DFT results

CaTi2SnO6 [Pmc2_1], (010) slab | r²SCAN+rVV10 | surface energy: 1.18 J/m²
Fe2Zn3 [I4/mmm] | PBEsol+DMFT at 600 K with a fixed double counting | magnetic ions' share of the states at the poorer edge of the gap by DMFT, taken as 0 if there is no gap or a wide band sets it: 0.00 %
Co4InNi [P-6m2] | DFT-LDA | orbital moment of the most magnetic element: 0.076 μB | Poisson's ratio (Hill average): 0.318 | longitudinal speed of sound in a polycrystal: 5.608 km/s | transverse speed of sound in a polycrystal: 2.895 km/s | elastic Debye temperature: 424.3 K
MoP2O7 [P2_1/c] | r²SCAN+U | electron density of states mass: 16 m_e | effective density of conduction states at 300 K: 1.5e+21 per cm³ | distance to the next conduction band of its spin: 0.00 eV | hole density of states mass: 16 m_e | effective density of valence states at 300 K: 1.5e+21 per cm³ | distance to the next valence band of its spin: 0.00 eV
La2ScRh3Ge4 [P-4m2] | r²SCAN | reflectance (450 nm): 41 % | reflectance (550 nm): 45 % | reflectance (633 nm): 50 % | reflectance (650 nm): 52 %
NbIrP [P-62m] | GGA-PBEsol | lowest optical phonon at the zone centre (negative if imaginary): 103.3 cm⁻¹
CsSiF5 [Imm2] | r²SCAN | mean Bader basin volume (Cs): 37.1 Å³ | mean Bader basin volume (Si): 2.6 Å³ | mean Bader basin volume (F): 17.0 Å³
Sr2Ir [Fm-3m] | r²SCAN | interband ε2 (3 eV): 13 | interband ε2 (5 eV): 6.5
FeAg3F7 [Cmmm], shear strain of +5.4% between the [100] and [001] directions | r²SCAN | density of states within about 0.4 eV of the Fermi level: 0.351 states/eV per atom | spin polarisation near the Fermi level: 56.82 % | largest spin moment on one atom: 4.245 μB | energy relative to the unstrained cell: 1.667 meV/atom | shear stress: 0.727 GPa
Na5AuO4 [C2/m] | r²SCAN+SOC | valence spin splitting: 0.00 meV | valence spin splitting coefficient α: 0.00 eV Å | conduction spin splitting: 0.00 meV | conduction spin splitting coefficient α: 0.00 eV Å
Hf2TaS5Te [Cm] | HSE06+D3(BJ) | calculated band gap: 0.00 eV
La2GaN3 [C2/c], Ga(N) defect, 4e Wyckoff site, (x, y, z) = (0, 0.99, 0.25) | r²SCAN with HSE06 band edges (remark: further charges may be stable) | unpaired electrons (charge +4): 0.00 | unpaired electrons (charge +2): 0.00 | unpaired electrons (charge +1): 1 | unpaired electrons (charge 0): 0.00 | unpaired electrons (charge -1): 1 | unpaired electrons (charge -2): 0.00
largely disordered Ru3Pb/amorphous HfO2, interfacial oxygen 2 nm⁻² | r²SCAN with HSE06 band edges (remark: a learned potential made the glass; doubtful) | hole barrier: 3.169 eV
Ni2CuIn [P4/mmm] | DFT-LDA | density of states within about 0.2 eV of the Fermi level: 0.319 states/eV per atom | energy relative to the I4/mmm structure: 11.02 meV/atom
tetragonal SiS2 [I-42d], Si on S's site | HSE (remark: further charges may be stable) | transition level above valence band (0/-1): 2.67 eV | transition level below conduction band (0/-1): 1.53 eV | transition level above valence band (-1/-2): 4.07 eV | transition level below conduction band (-1/-2): 0.14 eV
K2CoPt2O6 [C2/m] | r²SCAN+U | field gradient Vzz (K): -4.28 ×10²¹ V/m² | field gradient's asymmetry (K): 0.06 | quadrupole coupling size (K): 6.25 MHz | highest NQR line (K): 3.12 MHz | field gradient Vzz (Co): 11.1 ×10²¹ V/m² | field gradient's asymmetry (Co): 0.13
PrNi2Si2 [I4/mmm] | r²SCAN | interband ε2 (0.5 eV): 61 | interband ε2 (0.75 eV): 32 | interband ε2 (1 eV): 18 | interband ε2 (1.25 eV): 13 | interband ε2 (1.5 eV): 11 | interband ε2 (2 eV): 8.5
VNi3Pt4 [I4/mmm] | r²SCAN | density: 15.7 g/cm³
PdAuF5 [P-1], at 300 kelvin | r²SCAN | lattice thermal conductivity within one 100 nm grain (a): 1.9 W/(m K) | lattice thermal conductivity within one 100 nm grain (b): 2.3 W/(m K) | lattice thermal conductivity within one 100 nm grain (c): 2.5 W/(m K)
CaF2 [Fm-3m] | r²SCAN, at 300 K with vibrations | volume at 300 K with vibrations by r2SCAN: 13.69 Å³ per atom [measured: volume 13.59 Å³/atom (298 K, diffraction)]
CaMg3Br8 [R-3m] | HSE | calculated band gap: 5.37 eV
WAl [I41/amd] | r²SCAN | density: 11.49 g/cm³ | mean distance to the nearest neighbour: 2.504 Å | lattice constant a: 3.570 Å | lattice constant c: 19.13 Å | mean distance from the Al site to its 2 nearest neighbours: 2.429 Å
CuCd2(PO4)2 [P-1], at 600 K | r²SCAN | median free path (heat carriers): 13 nm | median speed (heat carriers): 2.4 km/s | median lifetime (heat carriers): 4.4 ps
BiAu5S4 [P-1] | HSE | calculated least direct gap: 0.91 eV | calculated band gap with spin-orbit coupling: 0.16 eV | calculated least direct gap with spin-orbit coupling: 0.35 eV
Sr2Ga3 [Cmcm], (001) slab, 8.6 Å thick | DFT-LDA (remark: doubtful: it includes the strain energy of another functional's geometry) | surface energy: 1.01 J/m²
Ta6RuRh5 [Immm] | r²SCAN | electrons per atom (filled shells, Ta 5d): 3.9 | band centre from the Fermi level (filled shells, Ta 5d): -2.70 eV | electrons per atom (filled shells, Ru 4d): 7.3 | band centre from the Fermi level (filled shells, Ru 4d): -2.78 eV | electrons per atom (filled shells, Rh 4d): 8.2 | band centre from the Fermi level (filled shells, Rh 4d): -3.17 eV
SrHfSe3 [P-1], fixed BaHfSe3 cell | optPBE-vdW | calculated smallest direct gap: 0.509 eV
Sr6NiAu2 [R-3] | r²SCAN | site moments (Ni): 0.15 μB
Fe10O11 [P-1], (010) surface, ending in half a plane of O over Fe and O, from the bulk band edges | r²SCAN+U | surface electron affinity: 3.62 eV
interface between Ni(001) and Ga2O3(010) (β-gallia structure) | r²SCAN+rVV10 (remark: this method failed a lab check: a work of adhesion's change between two substrates) | work of separation: 2.52 J/m² | work of adhesion (at most twice the metal's surface energy): 2.52 J/m² | contact angle: 97.8 degrees
BaVMoO6 [C2] | r²SCAN+U | site moments (V): 0.77 μB | site moments (Mo): 0.07 μB
Mg2RuH6 [Fm-3m], P = 12 GPa | DD-RSH-CAM (remark: doubtful: the k-points may have missed a band edge, or a crossing of bands) | calculated band gap: 5.20 eV